When NaZnGe (space group P4/nmm) (on the lattice of NaAlGe) is calculated with WC, the DOS within ~0.2 eV of E$_F$ is 0.391 states/eV per atom.
We ran HSE06 with spin-orbit coupling on Na2AuSb (space group Cmcm) and found that its HSE06+SOC band gap is 0.51 eV, its VBM spin splitting (HSE06) is 0.000 meV, its VBM Rashba splitting coefficient calculated with HSE06 is 0.00 eV Å, its HSE06 spin-splitting energy ΔE at the CBM is 0.000 meV, its CBM Rashba splitting coefficient calculated with HSE06 is 0.00 eV Å and its valley splitting at the valence band maximum (HSE06) is 0.000 meV.
We ran GW (G0W0@HSE06) on antifluorite Rb$_2$O (start: HSE06) and found that its calculated band gap is 3.6 eV.
When PbThF$_6$ (space group Pmma) is calculated with r2SCAN+rVV10, the mass per unit volume is 8.41 g cm⁻³, the energy relative to competing phases is -30 meV per atom and the cohesive energy E$_c$ is 5.64 eV/atom.
We ran HSE06 on Zn$_2$NCl (space group Pna2$_1$) and found that its calculated smallest valence-to-conduction band separation at the same k-point is 3.55 eV. Experimentally, it has a band gap of 3.21 eV.
When MgSe2O5 (space group Pbcn) is calculated with HSE06, the calculated band gap is 4.4 eV.
We ran PBE on Al$_2$Ta$_4$O$_{13}$ (space group C2/m) and found that its mean atomic volume is 13 A^3/atom.
When NaSH (space group Imm2) is calculated with r2SCAN+rVV10, the largest principal effective mass of holes is 7.61 m₀, the VB1–VB2 splitting at the VBM is 0.19 eV, the minimum vertical separation between the two lowest conduction bands near the CBM is 1.87 eV, the closest approach in energy of the top valence band to the next lower band around the VBM is 0.10 eV, the splitting between the spin-up and spin-down conduction band minima is 0.00 eV and the energy separation between the VBM and the opposite-spin valence band edge is 0.00 eV.
When RaBaCu$_4$As$_4$ (space group P4/mmm) is calculated with r²SCAN, the formation energy from the elements is -0.6 eV/atom.
We ran r²SCAN on LaPdAuInSn (space group P4/nmm) and found that its magnetic moment per atom is 0.0 μB/atom.
We ran r2SCAN+rVV10 on LiLaSb$_2$ (space group P4/nmm) and found that its formation energy from the elements is -1.1 eV/atom.
When rutile TiO$_2$ (space group P4$_2$/mnm) is calculated with PBE, the mean high-frequency relative permittivity is 7.924 and the directionally averaged long-wavelength refractive index is 2.815. Experiment gives it an electronic permittivity of 7.37 (rutile, weighted mean over directions) and a refractive index of 2.903 (rutile, at 589 nm, higher of two principal indices).
We ran WC on AgAu$_2$ (space group Immm) and found that its DOS within ~0.2 eV of E$_F$ is 0.252 states/eV per atom and its mean carrier speed at the Fermi energy is 12.64 10⁵ m/s.
When Li (space group Fm-3m) is calculated with PBEsol, the mean atomic volume is 20 A^3/atom. Measurements on it find a volume of 21.35 Å³/atom (diffraction).
We ran r²SCAN on Rb$_3$VTe$_4$ (space group I-43m) and found that its formation energy from the elements is -0.9 eV/atom.
We ran r²SCAN on MgRu$_5$Sn$_4$ (space group R-3m) and found that its mean atomic volume is 16 A^3/atom.